Calculated properties

compound; space group; case; functional; remark; result; experiment
Ga2SnTe (gallium tin telluride); I-42d; -; r²SCANh; -; formation energy per atom -0.21 eV per atom; -
AsS; C2/c; at 3 GPa; rMS-RPBEl; -; theoretical band gap Eg 1.44 eV; AsS (P21/c) at ambient pressure: band gap = 2.4 eV (single crystal, photoconductivity threshold)
Pr2Ti3O8Cl2; Pbcn; -; r²SCAN shifted to the HSE06 gap; -; "long-wavelength limit of the optical refractive index n∞ 2.07; electronic part of the relative permittivity (εel) 4.28; index of refraction at 589 nm 2.12; double refraction at long wavelengths 0.032; birefringence at 589 nm 0.038; Abbe number 30"; -
Fr3NpF6 (francium neptunium fluoride); C2/m; -; r²SCAN+U; -; "Np-projected spin moment magnitude from a calculation with spin-orbit coupling 3.32 μB; total ms (with SOC) 3.88 μB per formula unit"; -
RbPb2F5 (rubidium lead fluoride); Immm; -; r²SCAN shifted to the HSE06 gap; -; "direct-transition absorption onset at α = 1 × 10⁴ cm⁻¹ 5.35 eV; theoretical absorption threshold measured from the band-gap energy 0.21 eV; direct-transition absorption onset at α = 10 × 10⁴ cm⁻¹ 5.52 eV; 589 nm absorption coefficient due to k-conserving transitions 0.00 per μm; theoretical maximum power conversion efficiency of a 0.5 μm thick solar cell from direct absorption 0.0 %"; -
I4/mmm In(001)/R-3 BaSnF6(10-10); -; -; r²SCAN+rVV10; this method failed a lab check: work of separation; work of separation W_sep 0.25 J m⁻²; -
RbMn3O6 (rubidium manganese oxide); C2/m; -; r²SCAN+U; -; "electron effective mass me* along the b direction 1.8 m_0; electron effective mass along a 2.0 m_0"; -
monoclinic InSe; C2/m; at 300 K; r²SCAN+rVV10; -; "frequency at 50% cumulative lattice thermal conductivity 38 cm-1; frequency at 90% cumulative lattice thermal conductivity 83 cm-1"; -